Computed values

DFT-r2SCAN run on KGdP₂O₇·2H₂O [No. 14] finished: F_vib including zero-point energy at 50 K = 137 meV atom⁻¹, F_vib including zero-point energy at 100 K = 135 meV atom⁻¹, F_vib including zero-point energy at 200 K = 126 meV atom⁻¹, F_vib including zero-point energy at 298 K = 110 meV atom⁻¹, F_vib including zero-point energy at 600 K = 35 meV atom⁻¹, F_vib including zero-point energy at 1000 K = -112 meV atom⁻¹
r2SCAN+rVV10 with HSE06 band edges run on InAsS₃ [No. 62], missing In atom (V_In) (remark: further charges may be stable) finished: 0–0 transition energy for hole capture starting from charge state +2 = 1.22 eV, relaxation energy for hole capture in charge state +2 = 1.35 eV
DFT-r2SCAN run on Au₂Pd₅Mn [No. 139] finished: magnitude of the Mn spin magnetic moment with spin-orbit coupling = 4.31 μB
DFT-r2SCAN run on YAgOSe [P4/nmm] finished: average Bader charge of Ag = 0.26 e, average Bader charge of Y = 2.17 e, average Bader charge of O = -1.42 e, average Bader charge of Se = -1.01 e
DFT-r2SCAN run on AuRhNi₁₄ [No. 38] finished: magnetic moment = 0.7 μ_B/atom
r2SCAN+rVV10 with HSE06 band edges run on zinc-blende GaSb [F-43m], interstitial Co, in the growth that favours it most (remark: further charges may be stable) finished: formation energy in the +1 charge state with the Fermi level at the valence band maximum = 1.89 eV, formation energy in the -1 charge state with the Fermi level at the valence band maximum = 3.78 eV
HSE06+SOC run on ordered Hg₀.₂₅Cd₀.₇₅Te [No. 115], holes in the valence band finished: S (600 K, doping 1e+18 cm⁻³) = 545 μV/K, S (600 K, doping 1e+19 cm⁻³) = 348 μV/K, S (600 K, doping 1e+20 cm⁻³) = 164 μV/K, S (600 K, doping 1e+21 cm⁻³) = 57 μV/K
GLLB-SC run on chalcopyrite silver aluminum diselenide finished: theoretical minimum vertical band gap = 2.567 eV; vs lab value: band gap 2.55 eV
DFT-r2SCAN run on Na2InGaF6 [R3] finished: minimum Ga–F interatomic distance = 1.88 Å, minimum Na–F interatomic distance = 2.26 Å, minimum In–F interatomic distance = 2.46 Å
DFT-r2SCAN run on FrTaAs₂O₈ [No. 12] (remark: has imaginary modes) finished: minimum phonon frequency (negative if imaginary) = -29 1/cm, phonon cutoff frequency = 1020 1/cm
DFT-r2SCAN run on Zr₂HfBa₃O₉ [No. 164] finished: first-order pressure coefficient of the electronic gap = 15.7 meV/GPa, theoretical derivative of the band gap with respect to ln V = -2.61 eV, theoretical derivative of the smallest direct gap with respect to ln V = -1.37 eV, incompressibility K = 166 GPa
r2SCAN+rVV10 run on SnSc₃K₃Se₈ [No. 166] finished: number of 4p electrons per selenium atom in filled states = 4.8, VBM-referenced center of mass of the occupied Se 4p partial DOS = -1.91 eV
DFT-PBEsol run on Ni₃PtRu₂Mn₂ [No. 12] finished: mean atomic volume = 12 Å³/atom
DFT-r2SCAN run on 4H-aluminum nitride, at 300 K finished: median mean free path (MFP) of heat-conducting phonons = 190 nm, κ-weighted median phonon speed = 5.9 km/s, thermal-conductivity-weighted median phonon lifetime = 30 ps
r2SCAN+rVV10 run on NpHg₃Se₂Cl₆ [No. 12] finished: magnetization = 0.10 T
DFT-r2SCAN run on IrRhRuNb [No. 47] finished: electric field gradient Vzz at Nb = 1.20 ×10²¹ V/m², asymmetry parameter η of the Nb EFG tensor = 0.71, absolute value of eQV_zz/h at the niobium nucleus = 9.32 MHz, highest zero-field quadrupole resonance frequency of the Nb nuclei = 1.49 MHz, asymmetry parameter η of the Ru EFG tensor = 0.56
r2SCAN+rVV10 run on C₂₆H₃₀N₈O₆S₂ [No. 2] finished: conduction-band density-of-states effective mass = 8.1 m0, effective density of states in the conduction band at 300 K = 5.8e+20 cm^-3, energy difference between the first and second conduction bands = 1.51 eV, valence-band hole effective mass = 34 m0, density of states effective mass of holes = 18 m0, 300 K effective density of valence-band states NV = 1.9e+21 cm^-3
r2SCAN with HSE06 band edges run on Al₂Si₂O₇ [No. 15], N on the O site (N_O), site 8f at 0.22 0.27 0.37, in the growth that favours it most (remark: further charges may be stable) finished: formation energy in the 0 charge state with the Fermi level at the valence band maximum = 2.55 eV, formation energy in the -1 charge state with the Fermi level at the valence band maximum = 5.53 eV
r2SCAN+rVV10 run on C₁₈H₁₃BF₂N₂O₃ [No. 2] finished: energy offset between the first and second valence bands = 0.00 eV
DFT-r2SCAN run on TiFeLa₂SiN₃ [No. 11] finished: compression modulus = 109 GPa
DFT-r2SCAN run on Ag5Al3 [P-1] finished: reflectance at a wavelength of 450 nm = 71 %, reflectance at a wavelength of 550 nm = 72 %, reflectance at a wavelength of 633 nm = 73 %, reflectance at a wavelength of 650 nm = 72 %
r2SCAN+D3 run on tetragonal barium peroxide [No. 139] finished: mean atomic volume = 16 Å³/atom; vs lab value: volume 16.33 Å³/atom (diffraction)
DFT-r2SCAN run on barium hexafluoroplumbate (BaPbF₆) [No. 148] finished: static dielectric constant ε0 = 10
DFT-r2SCAN run on CaLaPt2P2 [P-3m1] finished: average Bader volume of Ca = 13.1 Å³, average Bader volume of La = 20.2 Å³, average Bader volume of Pt = 24.4 Å³, average Bader volume of P = 20.5 Å³